DFT results

* Al5 As2 Bi1 P2 (space group R3m, #160), under biaxial strain of -1.5% in the (0001) plane: r²SCAN out-of-plane strain normal to (0001) 0.783 %
* Ag1 C1 Na1 O3 (space group C2/c, #15): r2SCAN+SOC spin splitting ΔEVB 0.00 meV, spin-splitting coefficient αVB 0.00 eV Å, spin splitting ΔCB 0.00 meV, conduction-band spin-splitting constant α 0.00 eV Å
* Au2 Nb2 V1 (space group I4/mmm, #139): r2SCAN-L near-Fermi-level density of states (DOS, window half-width ≈ 0.2 eV) 0.797 states/eV per atom
* alpha-manganese selenide: r²SCAN net magnetic moment μ 0.00 Bohr magnetons per atom
* C17H11NO (space group P-1, #2): HSE calculated Eg 2.87 eV
* As1 Ca2 Ge1 Pt6 (space group Pmmn, #59): r²SCAN product of resistivity and electron mean free path along the least favourable axis 22.3 ×10⁻¹⁶ Ω m²
* Al2SnCl8 (space group C2/c): r2SCAN+rVV10 hole DOS effective mass 4.5 m_e, effective DOS Nv (T = 300 K) 2.4e+20 cm^-3, valence-band separation Ev1 − Ev2 0.09 eV
* Al2 Cu2 Ni1 Pd1 Zr2 (space group P-4m2, #115): r²SCAN ε″ (interband, 3 eV) 12, ε″ (interband, 5 eV) 12
* orthorhombic perovskite yttrium scandate: r²SCAN mean phonon frequency ⟨ω⟩ for Y atoms 176 cm-1, mean phonon frequency ⟨ω⟩ for Sc atoms 303 cm-1, mean phonon frequency ⟨ω⟩ for O atoms 406 cm-1
* Ni15 Si4 Zn1 (space group P4/mmm, #123): r²SCAN electric field gradient (EFG) Vzz at zinc nuclei 0.49 ×10²¹ V/m², Zn quadrupolar asymmetry parameter ηQ 0.00, Zn NQCC (absolute value) 1.44 MHz, highest pure quadrupole resonance frequency of zinc 0.433 MHz
* fcc silver: GGA-PBEsol near-Fermi-level density of states (DOS, window half-width ≈ 0.2 eV) 0.262 states/eV per atom, Fermi-surface average of vF 14.21 10⁵ m/s, Hill shear modulus 35.14 GPa, modulus of elasticity (Hill average) 95.95 GPa, elastic modulus C11 143.4 GPa, elastic modulus C12 106.1 GPa; vs measured: shear modulus = 28.6 GPa, Young's modulus = 82.5 GPa (293 K, isotropic value from measured elastic constants), C11 = 124 GPa (single crystal, 300 K), C12 = 93.4 GPa (A1, single crystal, 298 K, adiabatic)
* La2 O9 Ti3 (space group P-1, #2): r²SCAN shear modulus 39.1 GPa, Young modulus 107 GPa, ν 0.36, mass per unit volume 5.07 g cm⁻³, B 127 GPa, A^U 1.6
* H4 Mg1 Ni1 Sr1 (space group P213, #198): HSE calculated min. direct gap 2.91 eV, calculated Eg (with SOC) 2.79 eV
* Mg1 Rb2 S4 Zn2 (space group C2/m, #12): r²SCAN valence-band separation Ev1 − Ev2 0.00 eV
* Au2 Ca4 Rh1 (space group R-3m, #166): r²SCAN Ca 3d projected DOS at the Fermi level (states/eV per Ca atom) 0.28, Rh 4d projected DOS at the Fermi level (states/eV per Rh atom) 0.19, Au 5d projected DOS at the Fermi level (states/eV per Au atom) 0.035
* Ni9 Sb1 Si2 (space group P4/mmm, #123), neutral Sb vacancy, supercell size: 48 atoms: OFR2 near-Fermi-level density of states (DOS, window half-width ≈ 0.4 eV) 0.788 states/eV per atom
* a-(Al2O3)0.818(SiO2)0.182: r²SCAN (remark: a learned potential made the glass) static dielectric constant ε0 8.163
* magnesium gallium selenide (space group P-42m, #111), using the MgIn2Se4 cell parameters: MS-B86bl calculated lowest direct bandgap 1.085 eV; vs measured: unstrained MgGa2Se4 (defect chalcopyrite-like, tetragonal, I-4): band gap = 2.96 eV (powder, 300 K, UV-Vis-NIR diffuse reflectance)
* Ba1 Br9 Cs3 Ge2 (space group P-3m1, #164): HSE calculated Eg 2.86 eV
* Zn4Se3S (space group R3m): r²SCAN elastic compliance sum S11 + S12 at 0 K 7.22 1/TPa, S13 at 0 K -2.22 1/TPa, S33 at 0 K 9.35 1/TPa
* ScAgSSe (space group Cm), -2% biaxial strain in the (010) plane: PBE0 calculated lowest direct bandgap 3.069 eV
* cubic Laves phase ZrCo2, (1 0 0) slab, terminated by half a plane of Zr over 2 Co: r²SCAN outward relaxation of surface Zr atoms relative to the slab center -0.31 Å
* Al1 Br4 Tl1 (space group P2/c, #13): r2SCAN and r2SCAN+rVV10 high-frequency dielectric constant 3.38, RI 1.84, birefringence Δn 0.034, reflectivity below the band gap 0.087, electronic polarizability volume 21.0 Å³ per formula unit, highest polar LO phonon frequency 425 cm-1
* Se2S (space group C2), +1% biaxial strain in the (010) plane, other dimensions held: HSE06+D3 mean nearest-neighbor separation 2.203 Å, shortest bond length from Se to its first coordination sphere 2.203 Å, first-shell Se bond distance (max.) 2.353 Å